Calculated properties

r²SCAN predicts that La2Pd4SnSi3 (P-4m2) has a field gradient Vzz (La) of 5.58 ×10²¹ V/m², a field gradient's asymmetry (La) of 0.20, a quadrupole coupling size (La) of 27.8 MHz, a highest NQR line (La) of 5.93 MHz, a field gradient Vzz (Sn) of -18.1 ×10²¹ V/m² and a field gradient's asymmetry (Sn) of 0.00.
r2SCAN + spin-orbit coupling predicts that p-type carriers in RbIn3Cr2O8(OH)6 (R-3m) has a Seebeck coefficient at 600 K (doping 1e+18 per cm³) of 652 μV/K, a Seebeck coefficient at 600 K (doping 1e+19 per cm³) of 454 μV/K, a Seebeck coefficient at 600 K (doping 1e+20 per cm³) of 258 μV/K and a Seebeck coefficient at 600 K (doping 1e+21 per cm³) of 86 μV/K.
r2SCAN+U gives TlMnPuBr6 (P-31c) an energy above hull of 29 meV/atom and a density of 5.01 g/cm³.
r2SCAN+U shifted to the HSE06 gap predicts that LiMnO(PO4) (P-1) has a refractive index at 589 nm (nearly perpendicular to the bc plane) of 2.07, a refractive index at 589 nm (at 14° from b) of 2.11 and a refractive index at 589 nm (at 5° from c) of 2.38.
r²SCAN gives HoCo3Cu2 (P6/mmm) a quadrupole coupling size (Cu) of 31.1 MHz and a highest NQR line (Cu) of 15.5 MHz.
r²SCAN predicts that Ta2NbV (P4/mmm) has a net moment of 0.0 μB/atom.
r2SCAN with HSE06 band edges predicts that O on As's site in MgGeAs2 (I-42d) has a zero phonon line (electron capture at charge 0) of 0.80 eV, a relaxation energy (electron capture at charge 0) of 0.53 eV, a mean phonon energy (electron capture at charge 0) of 22 meV, a lower bound on the Huang Rhys factor (electron capture at charge 0) of 23.7 and a classical barrier to nonradiative capture (electron capture at charge 0) of 0.04 eV.
HSE06 + spin-orbit coupling predicts that Mg2ScNbN4 (P2/m) has a undoped Seebeck coefficient (600 K) of -291 μV/K and a undoped Seebeck coefficient (900 K) of -207 μV/K.
r²SCAN gives La2Zn2O5 (Pnma) an energy of formation of -2.7 eV/atom.
r2SCAN+rVV10 shifted to the HSE06 gap gives ordered Sb2Se2.625S0.375 (P-1) a calculated onset above band gap of 0.13 eV, an onset of direct absorption at 10 per μm of 1.92 eV, a direct absorption at 589 nm of 20 per μm and an efficiency of an ideal solar cell 0.5 μm thick by direct absorption of 27.8 %.
r²SCAN predicts that anatase HfO2 (I41/amd) has a shear modulus of 49.3 GPa, a Young's modulus of 136 GPa, a Poisson ratio of 0.38, a density of 8.32 g/cm³, a hydrostatic bulk modulus of 192 GPa and a universal anisotropy index of 2.1. Experimentally, HfO2 (P21/c) has a shear modulus of 109.2 GPa (powder, sonic resonance at room temperature). Experimentally, HfO2 (PbCl2 type, Pnma) has a bulk modulus of 340 GPa. Experimentally, HfO2 (monoclinic, P21/c) has a Young's modulus of 240 GPa (298 K). Experimentally, HfO2 (phase not stated) has a Poisson's ratio of 0.25 (bulk value). Experimentally, HfO2 (tetragonal, P42/nmc) has a density of 10 g/cm³ (high-temperature form).
HSE06 + spin-orbit coupling predicts that Hg2CdTe3 (Cc) has a undoped conductivity over relaxation time (best conducting, 300 K) of 0.030 ×10¹⁸ per Ω m s, a undoped conductivity over relaxation time (best conducting, 600 K) of 0.36 ×10¹⁸ per Ω m s, a undoped conductivity over relaxation time (best conducting, 900 K) of 0.98 ×10¹⁸ per Ω m s, a undoped conductivity over relaxation time (second, 300 K) of 0.030 ×10¹⁸ per Ω m s, a undoped conductivity over relaxation time (second, 600 K) of 0.35 ×10¹⁸ per Ω m s and a undoped conductivity over relaxation time (second, 900 K) of 0.97 ×10¹⁸ per Ω m s.